Simulation summary

We ran r2SCAN with HSE06 band edges on a V_O center in monoclinic CaO6P2 in No. 9 (site 4a at 0.16 0.22 0.65, in the growth that favours it most) (remark: further charges may be stable) and found that its formation energy with Fermi level at valence band top (charge +2) is -4.44 eV, its formation energy with Fermi level at valence band top (charge +1) is -0.76 eV and its formation energy with Fermi level at valence band top (charge 0) is 1.32 eV.
We ran OFR2 on rhombohedral GeSe2Sn in No. 166 and found that its volume is 23.9 Å³ per atom.
When monoclinic C12H16O2 in No. 14 is calculated with r2SCAN+rVV10, the energy above hull is 150 meV/atom, the cohesive energy is 4.71 eV/atom and the density is 1.38 g/cm³.
When tetragonal CuPd5Sc4 in No. 123 is calculated with DFT-r2SCAN, the plasma frequency is 5.50 eV, the rms Fermi velocity is 6.03 ×10⁵ m/s, the resistivity times mean free path is 10.2 ×10⁻¹⁶ Ω m², the lowest plasma frequency is 5.41 eV, the highest plasma frequency is 5.54 eV and the resistivity times mean free path along best axis is 9.89 ×10⁻¹⁶ Ω m².
We ran DFT-r2SCAN on stannite Cu2Se4SiZn and found that its elastic constant (C11) is 98.8 GPa, its elastic constant (C12) is 58.7 GPa, its elastic constant (C13) is 58.6 GPa, its elastic constant (C33) is 97.5 GPa, its elastic constant (C44) is 43.0 GPa and its elastic constant (C66) is 42.4 GPa.
Experimentally, O2Ti (P42/mnm) has a band gap of 3.09 eV (rutile, catalyst powder, 3 m2/g). We ran DFT-HSE06 on rutile O2Ti in No. 136 and found that its calculated band gap is 3.38 eV.
We ran DFT (LDA) on the trigonal AlCoRhRu(11-20) surface in No. 156 (6.8 Å film) and found that its work function is 4.68 eV.
When rhombohedral AgCa3Pt8 in No. 160 is calculated with DFT-r2SCAN, the field gradient Vzz (Ag) is -0.56 ×10²¹ V/m² and the field gradient's asymmetry (Ag) is 0.00.
We ran r2SCAN+rVV10 on orthorhombic BrCl2ILi4 in No. 31 and found that its electron effective mass is 0.45 electron masses.
When a P_i center in sapphire (Al2O3) is calculated with r2SCAN with HSE06 band edges, the zero phonon line (hole capture at charge -1) is 4.55 eV, the relaxation energy (hole capture at charge -1) is 1.50 eV, the mean phonon energy (hole capture at charge -1) is 74 meV, the lower bound on the Huang Rhys factor (hole capture at charge -1) is 20.2, the classical barrier to nonradiative capture (hole capture at charge -1) is 1.55 eV and the emission peak if radiative (hole capture at charge -1) is 3.05 eV.
When L10 NbIr (101) on a tetragonal Bi2O2Te (112) substrate is calculated with r2SCAN+rVV10 (remark: this method failed a lab check: work of separation), the work of separation is 2.14 J/m².
When tetragonal MgP2 in No. 96 is calculated with DFT-r2SCAN, the mean phonon frequency (Mg) is 241 cm-1 and the mean phonon frequency (P) is 288 cm-1.
When tetragonal AgIn3Sb2Te2 in No. 115 is calculated with DFT-HSE06, the calculated least direct gap is 0.39 eV.
When Hf0.61Si0.39O2 glass is calculated with r2SCAN+rVV10 (remark: a learned potential made the glass), the density is 6.66 g/cm³.
When Ti on CdSe(000-1) is calculated with r2SCAN with HSE06 band edges (remark: this method failed a lab check: a barrier's change between two contacts on one III–V crystal; this method failed a lab check: a barrier's change between two nitrides or other such compounds on Si or Ge), the electron barrier is 0.249 eV and the hole barrier is 1.17 eV.
We ran DFT-r2SCAN on trigonal GaLaO6Po in No. 163 and found that its electron mass (in the ab plane) is 0.74 m_e and its electron mass (along c) is 1.2 m_e.
We ran DFT-r2SCAN on hexagonal CaGa2Sn2Sr in No. 194 and found that its plasma frequency is 1.47 eV, its rms Fermi velocity is 4.80 ×10⁵ m/s, its resistivity times mean free path is 117 ×10⁻¹⁶ Ω m², its lowest plasma frequency is 1.41 eV, its highest plasma frequency is 1.58 eV and its resistivity times mean free path along best axis is 111 ×10⁻¹⁶ Ω m².
We ran DFT-r2SCAN on monoclinic Al2InPd8 in No. 12 and found that its mean Bader basin volume (Pd) is 17.4 Å³, its mean Bader basin volume (In) is 15.0 Å³ and its mean Bader basin volume (Al) is 6.1 Å³.
When orthorhombic CuGa5IrLa in No. 44 is calculated with DFT-r2SCAN, the elastic constant (C44) is 40.5 GPa, the elastic constant (C55) is 37.6 GPa and the elastic constant (C66) is 60.6 GPa.
When rhombohedral B12ClH12Tl3 in No. 166 is calculated with r2SCAN+SOC, the valence spin splitting is 0.00 meV, the valence spin splitting coefficient α is 0.00 eV Å, the conduction spin splitting is 0.00 meV and the conduction spin splitting coefficient α is 0.00 eV Å.
When monoclinic RhSbSr in No. 14 is calculated with r2SCAN+rVV10, the magnetic moment is 0.00 μB per atom.
When rhombohedral Ge2N8Ti5 in No. 166 is calculated with DFT-r2SCAN, the ratio of the second-greatest to the greatest of the three principal plasma energies is 1, the share of sunlight that a flat surface absorbs is 58 %, the transmittance of daylight through a film 10 nm thick is 52 %, the plasmonic quality −ε1/ε2 at 800 nm is 0.00, the reflectance at 800 nm is 46 % and the contrast of the reflectance between polarisations at 800 nm is 20 points.
We ran DFT-r2SCAN on monoclinic Al2Ti5 in No. 12 (at 3 GPa) and found that its lattice constant a is 9.292 Å, its lattice constant b is 3.845 Å, its lattice constant c is 6.381 Å, its density is 4.300 g/cm³, its mean distance to the nearest neighbour is 2.776 Å and its shortest distance from Al to its first shell of neighbours is 2.787 Å.
When monoclinic F12Sb2Sr in No. 5 is calculated with r2SCAN+rVV10, the elastic constant (C11) is 20.8 GPa, the elastic constant (C12) is 12.4 GPa, the elastic constant (C13) is 13.1 GPa, the elastic constant (C22) is 22.2 GPa, the elastic constant (C23) is 11.9 GPa and the elastic constant (C33) is 36.6 GPa.
We ran DFT-r2SCAN on hexagonal BCaPt2 in No. 180 and found that its permittivity at 633 nm (ε1) is 1.3 and its permittivity at 633 nm (ε2) is 22.
In the lab, AuSn4 (Ccce) shows a = 6.547, b = 11.757, c = 6.496 Å (X-ray diffraction, on the paper's own axes). When η-AuSn4 in No. 68 is calculated with BEEF-vdW, the lattice constant a is 6.690 Å, the lattice constant b is 12.119 Å and the lattice constant c is 6.731 Å.
When the hexagonal AuNdSn(10-10) surface in No. 186 (terminated by a half-occupied layer of Nd over AuSn) is calculated with DFT-r2SCAN, the tensile surface stress averaged over directions is -0.2 N/m.
When monoclinic Br4Pu in No. 15 is calculated with r2SCAN+rVV10, the volume is 35.0 Å³ per atom.
When a P_Si center in monoclinic CuP3Si2 in No. 9 (site 4a at 0.48 0.08 0.5) is calculated with r2SCAN with HSE06 band edges, the transition level above valence band (+1/0) is 0.95 eV and the transition level below conduction band (+1/0) is 0.03 eV.
We ran r2SCAN+rVV10 on monoclinic Ce5LiTe8 in No. 5 and found that its magnetisation is 0.027 T.
When a V_Ca center in baghdadite (Ca3O9Si2Zr) (site 4e at 0.36 0.08 0.39) is calculated with DD-RSH-CAM, the transition level above valence band (+4/+3) is 0.86 eV, the transition level below conduction band (+4/+3) is 7.49 eV, the transition level above valence band (+3/+2) is 1.25 eV, the transition level below conduction band (+3/+2) is 7.10 eV, the transition level above valence band (+2/+1) is 2.33 eV and the transition level below conduction band (+2/+1) is 6.03 eV.
When monoclinic CdF8H2Mn in No. 12 is calculated with r2SCAN+U+rVV10, the calculated band gap is 3.41 eV.